Calculated properties

Crystal, Symmetry, Method, Remark, Computed band gap E_g [eV], observed
InGa3N4, R3m, PBEsol, -, 0.6, "In0.25Ga0.75N (alloy, wurtzite, P63mc): band gap = 2.71 eV (film, spectroscopic ellipsometry)"
Ba3Th2ZrAs6, C2/m, HSE06, -, 0.3, -
TlDySe2, R-3m, GW (G0W0 from r2SCAN), 4f levels left out, 2.3, -
Ba2Cu2In, Immm, HSE12s, -, 0.0, -